{"formula": "tetragonal Y5Sb4As", "sg": "I4/mmm", "xc": "r2SCAN+rVV10", "E_hull [meV/atom]": 25, "cohesive energy (E_coh) [eV atom⁻¹]": 5.06, "D(E_F) [per eV per atom]": 0.11, "unenhanced Sommerfeld coefficient γ [mJ/(mol K²)]": 2.5, "mass per unit volume [g/cm^3]": 5.85, "heat of formation with spin-orbit effects included [eV atom⁻¹]": -1.468}
{"formula": "tetragonal LaCeCu2Bi2Sb2", "sg": "P4mm", "xc": "r2SCAN+rVV10", "E_hull [meV/atom]": 0.0, "cohesive energy (E_coh) [eV atom⁻¹]": 4.19, "D(E_F) [per eV per atom]": 0.38, "unenhanced Sommerfeld coefficient γ [mJ/(mol K²)]": 7.20, "mass per unit volume [g/cm^3]": 8.79}
{"formula": "monoclinic Pd8SbTe2", "sg": "C2/m", "xc": "PBEsol+DMFT", "Sommerfeld coefficient [mJ/(mol K²)]": 10.29}
{"formula": "trigonal Hf3NbC2Si2", "sg": "P3m1", "xc": "PBEsol+DMFT", "Sommerfeld coefficient [mJ/(mol K²)]": 10.232}
{"formula": "Sr2Al2O5", "sg": "Cc", "xc": "PET-MAD, harmonic, at constant volume, on a structure that the potential relaxed and DFT didn't", "lattice specific heat C_v at 298 K (harmonic phonons, ML potential) [J/(mol K)]": 167.4}
{"formula": "tetragonal CaCoGe", "sg": "P4/nmm", "case": "at 6 GPa", "xc": "PBEsol+DMFT", "Sommerfeld coefficient [mJ/(mol K²)]": 5.700}
{"formula": "AgZnInTe3", "sg": "Cm", "xc": "r2SCAN+rVV10", "vibrational entropy at 50 K [J/(mol K)]": 58.2, "vibrational entropy at 100 K [J/(mol K)]": 125.4, "vibrational entropy at 200 K [J/(mol K)]": 216.6, "vibrational entropy at 298 K [J/(mol K)]": 273.6, "vibrational entropy at 600 K [J/(mol K)]": 376.8, "vibrational entropy at 1000 K [J/(mol K)]": 453.0}
{"formula": "Sr2RhPdBi4", "sg": "Amm2", "xc": "r2SCAN+rVV10", "E_hull [meV/atom]": 51, "cohesive energy (E_coh) [eV atom⁻¹]": 3.65, "D(E_F) [per eV per atom]": 0.38, "unenhanced Sommerfeld coefficient γ [mJ/(mol K²)]": 7.20, "mass per unit volume [g/cm^3]": 8.79, "heat of formation with spin-orbit effects included [eV atom⁻¹]": -0.572}
{"formula": "FeB-type HfSi", "xc": "GGA-PBEsol", "lowest zone-center optical phonon frequency (negative if imaginary) [cm^-1]": 111.1, "coefficient of linear expansion at room temperature averaged over the three principal axes [10⁻⁶/K]": 7.221, "Grüneisen parameter at room temperature": 1.589, "heat capacity at room temperature under constant pressure [J/(mol K)]": 44.80, "entropy at 298.15 K [J/(mol K)]": 53.88}
{"formula": "tetragonal Rh2Co3", "sg": "I4/mmm", "xc": "PBEsol+DMFT", "Sommerfeld coefficient [mJ/(mol K²)]": 63.40}
{"formula": "hexagonal V4Al23", "sg": "P6_3/mmc", "xc": "r²SCAN", "isochoric heat capacity C_V at T = 50 K [J/(mol K)]": 65, "isochoric heat capacity C_V at T = 100 K [J/(mol K)]": 273, "isochoric heat capacity C_V at T = 200 K [J/(mol K)]": 513, "isochoric heat capacity C_V at T = 298 K [J/(mol K)]": 591, "isochoric heat capacity C_V at T = 600 K [J/(mol K)]": 651, "isochoric heat capacity C_V at T = 1000 K [J/(mol K)]": 664}
{"formula": "tetragonal LaMnNP", "sg": "P4/nmm", "case": "+1.5% biaxial strain in the (001) plane", "xc": "PBEsol+DMFT", "Sommerfeld coefficient [mJ/(mol K²)]": 14.348}
{"formula": "hexagonal delafossite CuScO2", "experimental value": "volume 12.74 Å³/atom (290 K, diffraction)", "xc": "r²SCAN", "equilibrium volume at room temperature [Å3/atom]": 12.81, "density at room temperature [g/cm^3]": 4.55, "static bulk modulus [GPa]": 143, "K(T = 0 K) [GPa]": 140, "K(T = 300 K) [GPa]": 139, "isobaric heat capacity at room temperature [J/(mol K)]": 78.8}
{"formula": "orthorhombic NbS", "sg": "Cmcm", "xc": "PBEsol+DMFT", "Sommerfeld coefficient [mJ/(mol K²)]": 3.484}
{"formula": "orthorhombic Ba3Sn11", "sg": "Immm", "xc": "r²SCAN", "E_hull [meV/atom]": 113, "cohesive energy (E_coh) [eV atom⁻¹]": 3.33, "D(E_F) [per eV per atom]": 0.50, "unenhanced Sommerfeld coefficient γ [mJ/(mol K²)]": 16.5, "mass per unit volume [g/cm^3]": 6.34, "heat of formation with spin-orbit effects included [eV atom⁻¹]": -0.334}
{"formula": "tetragonal Co2AgCu", "sg": "P4mm", "xc": "PBEsol+DMFT", "Sommerfeld coefficient [mJ/(mol K²)]": 88.72}
{"formula": "CaNiGe2", "sg": "Cmcm", "xc": "r²SCAN", "equilibrium volume at room temperature [Å3/atom]": 18.46, "density at room temperature [g/cm^3]": 5.49, "static bulk modulus [GPa]": 83, "K(T = 0 K) [GPa]": 81, "K(T = 300 K) [GPa]": 78, "isobaric heat capacity at room temperature [J/(mol K)]": 97.2}
{"formula": "tetragonal BaMg2Au2", "sg": "I4/mmm", "xc": "r²SCAN", "E_hull [meV/atom]": 0.0, "cohesive energy (E_coh) [eV atom⁻¹]": 3.11, "D(E_F) [per eV per atom]": 0.42, "unenhanced Sommerfeld coefficient γ [mJ/(mol K²)]": 4.95, "mass per unit volume [g/cm^3]": 7.63, "heat of formation with spin-orbit effects included [eV atom⁻¹]": -0.662}
{"formula": "cubic Nb3Pd", "sg": "Pm-3n", "xc": "GGA-PBEsol", "coefficient of linear expansion at room temperature averaged over the three principal axes [10⁻⁶/K]": 6.617, "Grüneisen parameter at room temperature": 1.663, "heat capacity at room temperature under constant pressure [J/(mol K)]": 99.36, "entropy at 298.15 K [J/(mol K)]": 142.76}
{"formula": "monoclinic Ti4Nb2Al3C3", "sg": "C2/c", "xc": "r²SCAN", "E_hull [meV/atom]": 8, "cohesive energy (E_coh) [eV atom⁻¹]": 6.18, "D(E_F) [per eV per atom]": 0.38, "unenhanced Sommerfeld coefficient γ [mJ/(mol K²)]": 10.9, "mass per unit volume [g/cm^3]": 4.87}
{"formula": "monoclinic K3BaAc2O6", "sg": "C2/m", "xc": "r²SCAN", "E_hull [meV/atom]": 49, "cohesive energy (E_coh) [eV atom⁻¹]": 4.85, "D(E_F) [per eV per atom]": 0.56, "unenhanced Sommerfeld coefficient γ [mJ/(mol K²)]": 15.8, "mass per unit volume [g/cm^3]": 5.48, "heat of formation with spin-orbit effects included [eV atom⁻¹]": -2.467}
{"formula": "trigonal InGa3S6", "sg": "P-31m", "xc": "PET-MAD, harmonic, on a structure that the potential relaxed and DFT didn't", "upper-to-lower edge frequency ratio of the lowest phonon band gap (machine-learning potential, 1 if no gap)": 1.12, "ZPE (MLIP) [meV/atom]": 39.8, "MLIP vibrational entropy S_vib at 298 K [J/(mol K)]": 294}
{"formula": "Nb2SnC MAX phase", "xc": "r²SCAN", "isochoric heat capacity C_V at T = 50 K [J/(mol K)]": 20.0, "isochoric heat capacity C_V at T = 100 K [J/(mol K)]": 49.2, "isochoric heat capacity C_V at T = 200 K [J/(mol K)]": 73.6, "isochoric heat capacity C_V at T = 298 K [J/(mol K)]": 84.4, "isochoric heat capacity C_V at T = 600 K [J/(mol K)]": 95.2, "isochoric heat capacity C_V at T = 1000 K [J/(mol K)]": 98.0}
{"formula": "monoclinic Gd2SiO5", "experimental value": "density 6.71 g/cm³ (Ce-activated scintillator)", "xc": "r²SCAN", "equilibrium volume at room temperature [Å3/atom]": 13.10, "density at room temperature [g/cm^3]": 6.70, "static bulk modulus [GPa]": 134, "K(T = 0 K) [GPa]": 130, "K(T = 300 K) [GPa]": 124, "isobaric heat capacity at room temperature [J/(mol K)]": 148.8}